First-principles data

formula & symmetry & system & functional & result & measured \\
\hline
Sr$_{2}$IrPt$_{3}$Al$_{4}$ & No. 115 & - & PBEsol + spin-orbit coupling & resistivity ρ at 300 K 28.0 uOhm cm & - \\
IrS$_{2}$ & No. 12 & - & DFT (r2SCAN) & mean atoms-in-molecules (AIM) charge on Ir 0.60 e; mean atoms-in-molecules (AIM) charge on S -0.30 e & - \\
K2TlGaF6 & R-3 & - & DFT (r2SCAN) & Ga–F nearest-neighbor distance 1.90 Å; K–F nearest-neighbor distance 2.63 Å; Tl–F nearest-neighbor distance 2.70 Å & - \\
Cu3Mo2O9 & P-1 & - & hybrid DFT (HSE06) & calculated E$_{g}$ (direct) 3.47 eV & - \\
EuAg$_{4}$In$_{8}$ & No. 139 & - & DFT (r2SCAN) & largest spin magnetic moment in an atom-centered sphere 6.93 μB & - \\
La4BiTe2S & P2/m & - & r2SCAN+rVV10 & mean atoms-in-molecules (AIM) charge on La 1.52 e; mean atoms-in-molecules (AIM) charge on Bi -1.63 e; mean atoms-in-molecules (AIM) charge on Te -1.41 e; mean atoms-in-molecules (AIM) charge on S -1.62 e & - \\
Zr5RuRh4 & P4/mmm & - & DFT (r2SCAN) & width of the hyperbolic region 0.00 eV; absorptive part ε$_{2}$ of the interband dielectric function averaged from 800 to 2500 nm 27 & - \\
AlSb & F-43m & (100) surface, ending in half a plane of Al over Sb & r2SCAN+rVV10 & specific surface energy 0.99 J m-2 & - \\
BaCu$_{2}$Ge$_{2}$ & No. 139 & - & DFT (r2SCAN) & electronic density of states at the Fermi level N(E$_{F}$) 0.37 per eV per atom & - \\
YCoC2 & Amm2 & - & DFT (r2SCAN) & colour parameter L* 65; colour parameter a* 3; b* (CIELAB color) -6; CIELAB chroma 7 & - \\
Al$_{5}$PSb$_{4}$ & No. 44 & - & WC & CBM effective mass 0.40 m0 & - \\
NaMnZr$_{2}$F$_{11}$ & No. 12 & - & r2SCAN+U & volume per atom 14.7 Å³/atom & volume 14.37 Å³/atom (293 K, diffraction) \\